ZnPbSe<sub>2</sub> (R3m, No. 160) was studied in GLLB-SC, where its calculated energy gap equals 1.5 eV.
Within r2SCAN with spin–orbit coupling, AuPtNi<sub>2</sub> (P4/mmm, No. 123) is found to have a local orbital moment on Au for spin quantisation along the c axis of 0.010 μB and a local orbital moment on Au for spin quantisation along the a axis of 0.021 μB.
Within r2SCAN, moganite (SiO<sub>2</sub>) is found to have a bulk elastic modulus of 26 GPa. In experiments on SiO2 (amorphous, fused quartz), the bulk modulus is 36.5 GPa (approximate).
Within r2SCAN+rVV10 with HSE06 band edges, F on O's site in C8H7KO2S (P21/c) (site 4e at 0.1 0.06 0.66) (remark: further charges may be stable) is found to have a spectral width of the emission at room temperature (e⁻ capture, initial q = +1) of 0.51 eV.
Within rev-vdW-DF2, Al<sub>2</sub>Co<sub>3</sub>Si<sub>3</sub>O<sub>12</sub> (Ia-3d, No. 230) is found to have a unit cell dimension a of 11.487 angstrom. Experimentally, it has a = 11.46 Å (diffraction).
Tb2Au2Sn (P4/mbm) was studied in r2SCAN, where its average Tb Bader charge equals 1.65 e, its average Au Bader charge equals -1.42 e and its average Sn Bader charge equals -0.46 e.
Within r2SCAN, the Be-O pair (Be<sub>Si</sub>–O<sub>i</sub>) in 4H-SiC (remark: Be_Si–O_i can rearrange into a lower defect) is found to have a charge-state transition level (0/-) referenced to the VBM of 0.85 eV and a charge-state transition level (-/2-) referenced to the VBM of 1.48 eV.
Within HSE06 with spin–orbit coupling, electrons in Ba2Ca2Sb2O (I4/mmm) is found to have a Seebeck coefficient at room temperature and a carrier concentration of 1e+18 cm⁻³ of -323 μV K⁻¹, a Seebeck coefficient at room temperature and a carrier concentration of 1e+19 cm⁻³ of -145 μV K⁻¹ and a Seebeck coefficient at room temperature and a carrier concentration of 1e+20 cm⁻³ of -43 μV K⁻¹.
Within r2SCAN, Sn<sub>5</sub>Fe<sub>2</sub>Hf<sub>4</sub> (P2/m, No. 10) is found to have an enthalpy of formation of -0.2 eV/atom.
InCuSr<sub>2</sub>O<sub>3</sub>S (P4/nmm, No. 129) was studied in PBEsol, where its lowest zone-center optical phonon frequency (negative if imaginary) equals -61.31 cm^-1.
Ga<sub>3</sub>AuSc<sub>4</sub> (Pmm2, No. 25) was studied in r2SCAN, where its net spin moment with SOC equals 0.40 μB per formula unit.
Within r2SCAN, Ga<sub>7</sub>AuLa<sub>2</sub> (P-4m2, No. 115) is found to have a total DOS at the Fermi energy calculated with SOC of 0.17 per eV per atom.